Calculated properties

- rhombohedral KPt2Se3 (R-3m): PBEsol (remark: doubtful) static dielectric constant ε0 12.7
- rhombohedral BiAlO3 (R3m): r2SCAN static dielectric constant ε0 36.2; vs measured: BiAlO3 (rhombohedral, R3c): static permittivity = 94.2 (ceramic, 298 K)
- tetragonal Ga2Al3As5 (I-4m2), (001)-plane biaxial strain: -1.6%: PBE (remark: doubtful) static dielectric constant ε0 13.3
- tetragonal BaAuTeF (P4/nmm): LDA (remark: doubtful) static dielectric constant ε0 23.5
- wurtzite AlN (P63mc), +3% biaxial strain in the (0001) plane: r2SCAN+D4 static dielectric constant ε0 8.7; vs measured: unstrained AlN (wurtzite, P63mc): static permittivity = 9.14 (quoted from earlier experiment)
- orthorhombic Sn3SiO8 (Cmmm), +2% strain applied along the [001] axis: PBE (remark: doubtful) static dielectric constant ε0 14.3
- tetragonal barium squarate (I4/mcm): r2SCAN static dielectric constant ε0 7.3
- TlI3 (C2/m): r2SCAN static dielectric constant ε0 31.7
- tetragonal Al2AsSb (P-4m2): PBE (remark: doubtful) static dielectric constant ε0 12.9
- rock-salt SrS (Fm-3m), +3% biaxial strain in the (111) plane: PBEsol static dielectric constant ε0 12.4; vs measured: unstrained SrS (Fm-3m): static permittivity = 9.4
- trigonal InScN2 (P3m1): PBEsol static dielectric constant ε0 13.0
- rhombohedral BNT (R3): HSE06 static dielectric constant ε0 98.7; vs measured: Bi0.5Na0.5TiO3 (alloy, R3c): static permittivity = 302.6 (ceramic, at 1 kHz)
- InOBr (Pmmn): r2SCAN static dielectric constant ε0 7.4
- MgZnO2 (P3m1), -2.25% biaxial strain in the (0001) plane, other dimensions held: PBEsol static dielectric constant ε0 7.0
- rhombohedral Ca3Ga3Sn2GeH3 (R3): PBEsol (remark: doubtful) static dielectric constant ε0 26.6
- rhombohedral Tl3InCl4 (R-3m): r2SCAN+rVV10 static dielectric constant ε0 88.2